First-principles data

TiIrPtNi (Pmmm) was studied in DFT (PBEsol), where its lowest optical phonon at the zone centre (negative if imaginary) equals 116.9 cm⁻¹.
Within DFT (PBEsol), NaLiCa2AsP (Pmm2) (1 + 1 superlattice) is found to have a formation energy of -0.9 eV per atom.
1T-niobium(IV) selenide (uniaxial strain ε = -1.2% along [112̄0]) was studied in rVV10, where its density of states within about 0.2 eV of the Fermi level equals 0.622 states/eV per atom, its mean Fermi velocity equals 4.450 10⁵ m/s, its energy relative to the unstrained cell equals 1.040 meV/atom and its uniaxial stress, positive in tension equals -1.334 GPa.
Within DFT (PBEsol), MgCdTe₂ (P4/mmm) is found to have a volume of 27 Å³ per atom.
MgAu2Al3 (Pmc21) was studied in r2SCAN meta-GGA, where its reflectance (450 nm) equals 65 %, its reflectance (550 nm) equals 63 %, its reflectance (633 nm) equals 64 % and its reflectance (650 nm) equals 63 %.
Experimentally, CdIn2S4 (Fd-3m) has a refractive index of 2.55. Experimentally, CdIn2S4 (Fd-3m) has an electronic permittivity of 6.5. Within r2SCAN meta-GGA, CdIn₂S₄ (cadmium thioindate) (I4̄2m) is found to have a lowest optical phonon at the zone centre (negative if imaginary) of 67.50 cm⁻¹, a mean electronic relative permittivity of 5.411 and a long-wavelength refractive index (mean over directions) of 2.326.
Within r²SCAN+rVV10, CsAgBr₂ (P4/nmm) is found to have an electron mass (in the ab plane) of 0.27 m_e and an electron mass (along c) of 0.36 m_e.
La₂PTe (R3m) was studied in r²SCAN+rVV10, where its unscreened plasma energy of free electrons equals 2.65 eV, its least unscreened plasma energy over polarisations equals 1.17 eV, its lowest plasmon equals 14.55 eV, its interband onset equals 0.75 eV, its sunlight absorbed by an opaque piece equals 68 % and its daylight through a 10 nm film equals 59 %.
Sc₂MgHf₂ (R3̄m) was studied in r2SCAN meta-GGA, where its field gradient Vzz (Sc) equals -0.82 ×10²¹ V/m², its field gradient's asymmetry (Sc) equals 0.00, its quadrupole coupling size (Sc) equals 4.35 MHz, its highest NQR line (Sc) equals 0.931 MHz, its field gradient Vzz (Mg) equals -1.65 ×10²¹ V/m² and its field gradient's asymmetry (Mg) equals 0.00.
Ba7Sc6Al2O19 (P63/mmc) was studied in r2SCAN meta-GGA, where its field gradient Vzz (Al) equals 0.049 ×10²¹ V/m², its field gradient's asymmetry (Al) equals 0.00, its quadrupole coupling size (Al) equals 0.174 MHz and its highest NQR line (Al) equals 0.052 MHz.
In0.6875Ga0.3125As/Al0.9375Ga0.0625As0.375Sb0.625 on In0.75Al0.25As(001) was studied in HSE06 with spin–orbit coupling, where its electron barrier from the first layer into the second equals 1.11 eV, its hole barrier from the first layer into the second equals -0.0474 eV, its computed first layer's gap equals 0.405 eV and its computed second layer's gap equals 1.47 eV.
LaAu₂Al₄Si (P4/nmm) was studied in r2SCAN meta-GGA, where its computed band gap with spin-orbit coupling equals 0.00 eV.
Sr2MgPt4As3 (P-4m2) was studied in r2SCAN meta-GGA, where its width of hyperbolic range equals 0.00 eV and its mean interband ε2 from 800 to 2500 nm equals 22.
Within r²SCAN+rVV10, Hg₂SiTe₄ (I4̄) is found to have a density of 6.96 g/cm³, an energy above competing phases of -21 meV/atom and a cohesive energy of 2.48 eV/atom.
In the lab, ThC2 (C2/c) shows a volume of 14.69 Å³/atom (diffraction). Within r²SCANh, alpha-thorium dicarbide is found to have a volume of 16 Å³ per atom.
Sc₂Mg₃Au₂Zn (P4̄m2) was studied in r2SCAN meta-GGA, where its states at Fermi level with spin-orbit coupling equals 0.49 per eV per atom.
Experimentally, LuPd (Pm-3m) has a volume of 20.04 Å³/atom (diffraction). Within r²SCAN+rVV10, LuPd (Cmcm) is found to have a volume of 20 Å³ per atom.
CsKNpO₄ (I4mm) was studied in r2SCAN meta-GGA, where its sizes of spin moments (with spin-orbit coupling, Np) equals 0.88 μB.
tetragonal Ba₂TiSi₂O₈(100) with an orthorhombic SrCO₃(100) overlayer was studied in r²SCAN+rVV10, where its work of separation equals 1.09 J/m², its shortest distance across equals 2.14 Å and its interface dipole equals 0.433 eV.
Within r²SCAN+rVV10, Rb2AgAu3I8 (C2/c) is found to have an elastic constant (C44) of 9.2 GPa, an elastic constant (C55) of 5.1 GPa, an elastic constant (C66) of 10.3 GPa, an elastic constant (C15) of 0.9 GPa, an elastic constant (C25) of -1.3 GPa and an elastic constant (C35) of -0.4 GPa.
melt-quenched amorphous AlYHfZrOx (Al:Y:Hf:Zr = 49:24:18:9) was studied in r²SCAN+rVV10 (remark: a learned potential made the glass), where its harmonic heat capacity (100 K) equals 0.172 J/(g K), its harmonic heat capacity (150 K) equals 0.272 J/(g K), its harmonic heat capacity (200 K) equals 0.353 J/(g K), its harmonic heat capacity (250 K) equals 0.417 J/(g K), its harmonic heat capacity (300 K) equals 0.465 J/(g K) and its harmonic heat capacity (400 K) equals 0.529 J/(g K).
Within r²SCAN+rVV10, tetragonal Bi₂O₂Se(101) with a delafossite PtCoO₂(011̄2) overlayer is found to have a shortest distance across of 1.93 Å and an interface dipole of 0.854 eV.
Within r2SCAN meta-GGA, Ag6CrSiO8 (I41/amd) is found to have a shear modulus of 24.0 GPa, a Young's modulus of 65.7 GPa, a Poisson ratio of 0.37, a density of 6.45 g/cm³, a hydrostatic bulk modulus of 81.4 GPa and a universal anisotropy index of 0.28.
Within PET-OMAD-S+D3(BJ) (machine-learned potential), AgPbI3 (Cmc21) is found to have a volume of 35 Å³ per atom.
C7H8O2Te (P-1) was studied in rVV10 (remark: doubtful), where its hole mass (harmonic mean over directions) equals 2.220 m_e.
A (010) slab of orthorhombic ruthenium ditelluride (Te-terminated, with Ru beneath, from the bulk band edges) was studied in HSE06 hybrid DFT, where its surface electron affinity equals 3.7 eV.
Within r2SCAN meta-GGA, ScNi2 (Fd-3m) is found to have a strongest Raman line of 248 cm-1.
Hf2Ni3Al5 (Cmc21) was studied in r2SCAN meta-GGA, where its mean Bader charge (Hf) equals 1.44 e, its mean Bader charge (Ni) equals -3.12 e and its mean Bader charge (Al) equals 1.30 e.
LiYAc₂S₅ (Cmc2₁) was studied in r2SCAN meta-GGA, where its mean Bader basin volume (Li) equals 3.5 Å³, its mean Bader basin volume (Y) equals 14.6 Å³, its mean Bader basin volume (Ac) equals 24.0 Å³ and its mean Bader basin volume (S) equals 30.0 Å³.
Within r2SCAN meta-GGA, Nb6RuIn (Pm-3) is found to have an electrons per atom (filled shells, In 5p) of 2.3 and a band centre from the Fermi level (filled shells, In 5p) of -2.91 eV.
Within HSE06 with spin–orbit coupling, holes in AgZr2(PO4)3 (R-3c) is found to have a Seebeck coefficient at 900 K (doping 1e+18 per cm³) of 802 μV/K, a Seebeck coefficient at 900 K (doping 1e+19 per cm³) of 603 μV/K, a Seebeck coefficient at 900 K (doping 1e+20 per cm³) of 405 μV/K and a Seebeck coefficient at 900 K (doping 1e+21 per cm³) of 205 μV/K.
Hf₂Co₃Ni₄ (C2/m) ((010) in-plane biaxial strain of -0.8%) was studied in r2SCAN meta-GGA, where its density of states within about 0.2 eV of the Fermi level equals 0.710 states/eV per atom, its spin polarisation near the Fermi level equals -30.32 %, its largest spin moment on one atom equals 1.568 μB, its energy relative to the unstrained cell equals 1.767 meV/atom and its mean in-plane stress, positive in tension equals -2.678 GPa.